{"compound": "ScInSn", "space_group": "P21/c", "method": "DFT (r2SCAN)", "energy above the ground-state hull [meV per atom]": 54, "cohesive energy of the solid [eV per atom]": 3.66, "DOS at the Fermi level [per eV per atom]": 0.37, "γ_band [mJ/(mol K²)]": 2.58, "density ρ [g cm⁻³]": 6.47, "formation energy E_f calculated with spin–orbit coupling (SOC) [eV per atom]": -0.436}
{"compound": "ordered Ga₀.₅Al₀.₅Te", "space_group": "P6̄m2", "method": "first-order quasi-harmonic phonons in HSE06+D3 (with r2SCAN's k-mesh correction)", "remark": "relaxed again to a c axis 11% shorter than its try's", "HSE06 direction-averaged linear CTE at room temperature [ppm/°C]": 8.1, "Grüneisen γ (300 K, HSE06)": 0.53, "Cp(300 K) from HSE06 [J/(mol K)]": 46.8, "HSE06 thermal pressure coefficient at room temperature [MPa/K]": 0.71}
{"compound": "DyNiIn2", "space_group": "Cmcm", "system": "(001) surface, 3.7 Å film", "method": "PBEsol+DMFT", "electronic specific heat coefficient [mJ/(mol K²)]": 11.392}
{"compound": "NaInSi", "space_group": "P4/nmm", "method": "DFT (PBEsol)", "average linear CTE at room temperature [ppm/°C]": 23.77, "CTE perpendicular to c at room temperature [ppm/°C]": 23.38, "linear thermal expansivity along c at room temperature [ppm/°C]": 24.56, "Grüneisen parameter at room temperature": 1.514, "Cp at room temperature [J/(mol K)]": 74.37, "entropy S at T = 298.15 K [J/(mol K)]": 116.10}
{"compound": "TaCu₄Zn₅", "space_group": "P4/mmm", "method": "DFT (r2SCAN)", "energy above the ground-state hull [meV per atom]": 23, "cohesive energy of the solid [eV per atom]": 3.19, "DOS at the Fermi level [per eV per atom]": 0.26, "γ_band [mJ/(mol K²)]": 6.2, "density ρ [g cm⁻³]": 9.67, "formation energy E_f calculated with spin–orbit coupling (SOC) [eV per atom]": -0.095}
{"compound": "Nb₈Mo", "space_group": "I4/mmm", "method": "DFT (r2SCAN)", "energy above the ground-state hull [meV per atom]": 6, "cohesive energy of the solid [eV per atom]": 6.37, "DOS at the Fermi level [per eV per atom]": 1.24, "γ_band [mJ/(mol K²)]": 26.37, "density ρ [g cm⁻³]": 8.73}
{"compound": "Y₄Rh₃Ga₁₆", "space_group": "P4/mmm", "method": "DFT (r2SCAN)", "energy above the ground-state hull [meV per atom]": 0.0, "cohesive energy of the solid [eV per atom]": 4.09, "DOS at the Fermi level [per eV per atom]": 0.16, "γ_band [mJ/(mol K²)]": 8.7, "density ρ [g cm⁻³]": 7.16}
{"compound": "LiBa3Mo2O9", "space_group": "P-3m1", "method": "r2SCAN+U", "energy above the ground-state hull [meV per atom]": 6, "DOS at the Fermi level [per eV per atom]": 0.07, "γ_band [mJ/(mol K²)]": 2.4, "density ρ [g cm⁻³]": 6.18}
{"compound": "Gd₂YNi₃Al₃", "space_group": "Amm2", "method": "DFT (r2SCAN)", "energy above the ground-state hull [meV per atom]": 6, "cohesive energy of the solid [eV per atom]": 4.66, "DOS at the Fermi level [per eV per atom]": 0.63, "γ_band [mJ/(mol K²)]": 13.41, "density ρ [g cm⁻³]": 6.70}
{"compound": "BaSr₃As₃", "space_group": "P2₁3", "method": "r2SCAN+rVV10", "energy above the ground-state hull [meV per atom]": 60, "cohesive energy of the solid [eV per atom]": 3.77, "DOS at the Fermi level [per eV per atom]": 0.99, "γ_band [mJ/(mol K²)]": 16.38, "density ρ [g cm⁻³]": 4.77}
{"compound": "ordered ScSb₀.₂₅As₀.₇₅", "space_group": "Cmmm", "method": "DFT (r2SCAN)", "energy above the ground-state hull [meV per atom]": 29, "cohesive energy of the solid [eV per atom]": 4.85, "DOS at the Fermi level [per eV per atom]": 0.12, "γ_band [mJ/(mol K²)]": 0.56, "density ρ [g cm⁻³]": 5.03, "formation energy E_f calculated with spin–orbit coupling (SOC) [eV per atom]": -1.448}
{"compound": "LaRu₂P₂", "space_group": "Fmmm", "method": "PBEsol+DMFT", "electronic specific heat coefficient [mJ/(mol K²)]": 5.410, "experiment": "LaRu2P2 (I4/mmm): Sommerfeld coefficient 11.5 mJ/(mol K²) (by heat capacity, on single crystals)"}
{"compound": "V₂S", "space_group": "P4/nmm", "system": "ultrathin sheet, 1-layer", "method": "PBEsol+DMFT", "electronic specific heat coefficient [mJ/(mol K²)]": 7.983}
{"compound": "Tl₂SbSe₃", "space_group": "C2/m", "method": "r2SCAN+rVV10", "energy above the ground-state hull [meV per atom]": 21, "cohesive energy of the solid [eV per atom]": 2.96, "DOS at the Fermi level [per eV per atom]": 0.03, "γ_band [mJ/(mol K²)]": 0.42, "density ρ [g cm⁻³]": 7.61, "formation energy E_f calculated with spin–orbit coupling (SOC) [eV per atom]": -0.323}
{"compound": "Ti₃Ni₄Sb₄", "space_group": "I4̄2m", "method": "DFT (r2SCAN)", "lattice vibrational entropy at 50 K [J/(mol K)]": 22, "lattice vibrational entropy at 100 K [J/(mol K)]": 90, "lattice vibrational entropy at 200 K [J/(mol K)]": 224, "lattice vibrational entropy at 298 K [J/(mol K)]": 321, "lattice vibrational entropy at 600 K [J/(mol K)]": 505, "lattice vibrational entropy at 1000 K [J/(mol K)]": 644}
{"compound": "chalcopyrite silver gallium ditelluride (AgGaTe2)", "method": "r2SCAN+rVV10", "isochoric heat capacity CV at T = 50 K [J/(mol K)]": 48.0, "isochoric heat capacity CV at T = 100 K [J/(mol K)]": 76.8, "isochoric heat capacity CV at T = 200 K [J/(mol K)]": 92.8, "isochoric heat capacity CV at T = 298 K [J/(mol K)]": 96.4, "isochoric heat capacity CV at T = 600 K [J/(mol K)]": 98.8, "isochoric heat capacity CV at T = 1000 K [J/(mol K)]": 99.6}
{"compound": "VMnRuPt", "space_group": "Pmmm", "method": "DFT (r2SCAN)", "energy above the ground-state hull [meV per atom]": 137, "cohesive energy of the solid [eV per atom]": 5.38, "DOS at the Fermi level [per eV per atom]": 1.04, "γ_band [mJ/(mol K²)]": 9.76, "density ρ [g cm⁻³]": 11.91, "formation energy E_f calculated with spin–orbit coupling (SOC) [eV per atom]": -0.405}
{"compound": "Mg₈Ag₂In", "space_group": "C2/m", "method": "DFT (r2SCAN)", "energy above the ground-state hull [meV per atom]": 79, "cohesive energy of the solid [eV per atom]": 2.04, "DOS at the Fermi level [per eV per atom]": 0.36, "γ_band [mJ/(mol K²)]": 9.3, "density ρ [g cm⁻³]": 3.60}
{"compound": "RuSn₂", "space_group": "I4/mcm", "method": "PBEsol+DMFT", "electronic specific heat coefficient [mJ/(mol K²)]": 5.283}
{"compound": "InGa₁₄Bi", "space_group": "Amm2", "method": "DFT (r2SCAN)", "energy above the ground-state hull [meV per atom]": 137, "cohesive energy of the solid [eV per atom]": 2.65, "DOS at the Fermi level [per eV per atom]": 0.40, "γ_band [mJ/(mol K²)]": 15.2, "density ρ [g cm⁻³]": 6.67, "formation energy E_f calculated with spin–orbit coupling (SOC) [eV per atom]": 0.130}
{"compound": "LaAu₂Ge₂", "space_group": "P4/nmm", "method": "DFT (r2SCAN)", "energy above the ground-state hull [meV per atom]": 0.0, "cohesive energy of the solid [eV per atom]": 4.35, "DOS at the Fermi level [per eV per atom]": 0.30, "γ_band [mJ/(mol K²)]": 3.55, "density ρ [g cm⁻³]": 10.68, "formation energy E_f calculated with spin–orbit coupling (SOC) [eV per atom]": -0.669}
{"compound": "WMn₂", "space_group": "Fd3̄m", "method": "PBEsol+DMFT", "electronic specific heat coefficient [mJ/(mol K²)]": 9.867}
{"compound": "Sr₂LaIr", "space_group": "Amm2", "method": "r2SCAN+rVV10", "energy above the ground-state hull [meV per atom]": 85, "cohesive energy of the solid [eV per atom]": 4.22, "DOS at the Fermi level [per eV per atom]": 0.51, "γ_band [mJ/(mol K²)]": 4.80, "density ρ [g cm⁻³]": 5.63, "formation energy E_f calculated with spin–orbit coupling (SOC) [eV per atom]": -0.262}
{"compound": "ScNi₄As₂", "space_group": "P4₂/mnm", "method": "DFT (r2SCAN)", "lattice vibrational entropy at 50 K [J/(mol K)]": 14.0, "lattice vibrational entropy at 100 K [J/(mol K)]": 60.9, "lattice vibrational entropy at 200 K [J/(mol K)]": 149.1, "lattice vibrational entropy at 298 K [J/(mol K)]": 211.4, "lattice vibrational entropy at 600 K [J/(mol K)]": 328.3, "lattice vibrational entropy at 1000 K [J/(mol K)]": 416.5}